Formula; Symmetry; Case; Method; Result; lab value
Mn5Pt6Cu; Immm; -; r²SCAN; "energy above hull 0.0 meV/atom; cohesive energy 5.19 eV/atom; states at Fermi level 0.18 per eV per atom; unenhanced Sommerfeld coefficient 5.2 mJ/(mol K²); density 14.42 g/cm³; formation energy with spin-orbit coupling -0.658 eV/atom"; -
Ba4Bi3NiO12; Im-3m; -; r²SCAN+U; "energy above hull 17 meV/atom; states at Fermi level 0.08 per eV per atom; unenhanced Sommerfeld coefficient 3.6 mJ/(mol K²); density 7.76 g/cm³; formation energy with spin-orbit coupling -1.943 eV/atom"; -
MgPd15In4; P4/mmm; -; r²SCAN; "energy above hull 28 meV/atom; cohesive energy 4.11 eV/atom; states at Fermi level 0.77 per eV per atom; unenhanced Sommerfeld coefficient 36.4 mJ/(mol K²); density 10.91 g/cm³"; -
ordered Sr0.25Ca0.75Ag; Pmm2; -; r²SCAN; "energy above hull 9 meV/atom; cohesive energy 2.73 eV/atom; states at Fermi level 0.61 per eV per atom; unenhanced Sommerfeld coefficient 2.86 mJ/(mol K²); density 4.74 g/cm³"; -
HfCo; Cmcm; -; r²SCAN; "energy above hull 78 meV/atom; cohesive energy 5.88 eV/atom; states at Fermi level 0.33 per eV per atom; unenhanced Sommerfeld coefficient 1.56 mJ/(mol K²); density 12.46 g/cm³; formation energy with spin-orbit coupling -0.345 eV/atom"; HfCo (Pm-3m): formation enthalpy = -95 kJ/mol (experimental value quoted from Guo and Kleppa)
Ta3AuN; Cmcm; -; r²SCAN; "energy above hull 70 meV/atom; cohesive energy 7.02 eV/atom; states at Fermi level 0.43 per eV per atom; unenhanced Sommerfeld coefficient 5.00 mJ/(mol K²); density 16.64 g/cm³; formation energy with spin-orbit coupling -0.633 eV/atom"; -
NbVS3Te; P3m1; -; PBEsol+DMFT; electronic heat capacity coefficient γ 34.656 mJ/(mol K²); -
Ta3W2Ru; P4/mmm; -; PBEsol+DMFT; electronic heat capacity coefficient γ 7.860 mJ/(mol K²); -
Na6Fe3P4O16; P21/c; -; a learned potential, harmonic, on a structure that the potential relaxed and DFT didn't; "ratio of the lowest phonon gap's upper edge to its lower (1 if there is no gap) by a learned potential 1.02; zero-point energy by a learned potential 79.9 meV per atom; vibrational entropy at 298 K by a learned potential 554 J/(mol K)"; -
Nb3Mn8Zn; Cm; -; r²SCAN; "cohesive energy 3.84 eV/atom; states at Fermi level 0.72 per eV per atom; unenhanced Sommerfeld coefficient 20.5 mJ/(mol K²); density 7.52 g/cm³"; -
Ba6Ag5; Immm; -; r²SCAN; "energy above hull 38 meV/atom; cohesive energy 2.62 eV/atom; states at Fermi level 0.94 per eV per atom; unenhanced Sommerfeld coefficient 24.3 mJ/(mol K²); density 5.56 g/cm³"; -
SrPd(PO4)2; C2/c; -; r²SCAN; "isochoric heat capacity (50 K) 30 J/(mol K); isochoric heat capacity (100 K) 80 J/(mol K); isochoric heat capacity (200 K) 152 J/(mol K); isochoric heat capacity (298 K) 198 J/(mol K); isochoric heat capacity (600 K) 260 J/(mol K); isochoric heat capacity (1000 K) 283 J/(mol K)"; -
HfAg; P4/nmm; -; r²SCAN; "energy above hull 0.0 meV/atom; cohesive energy 4.73 eV/atom; states at Fermi level 0.53 per eV per atom; unenhanced Sommerfeld coefficient 2.52 mJ/(mol K²); density 12.31 g/cm³; formation energy with spin-orbit coupling -0.111 eV/atom"; -
PdNi2; P-3m1; biaxially strained by -0.75% in the (0001) plane; PBEsol+DMFT; electronic heat capacity coefficient γ 70.71 mJ/(mol K²); -
C16H24AgKN4O12; I4/m; -; r²SCAN+rVV10; "isochoric heat capacity (50 K) 162 J/(mol K); isochoric heat capacity (100 K) 302 J/(mol K); isochoric heat capacity (200 K) 470 J/(mol K); isochoric heat capacity (298 K) 615 J/(mol K); isochoric heat capacity (600 K) 934 J/(mol K); isochoric heat capacity (1000 K) 1143 J/(mol K)"; -
ordered ScGa0.75Al0.25; Pmm2; -; r²SCAN; "energy above hull 37 meV/atom; cohesive energy 4.13 eV/atom; states at Fermi level 0.70 per eV per atom; unenhanced Sommerfeld coefficient 3.30 mJ/(mol K²); density 4.27 g/cm³"; -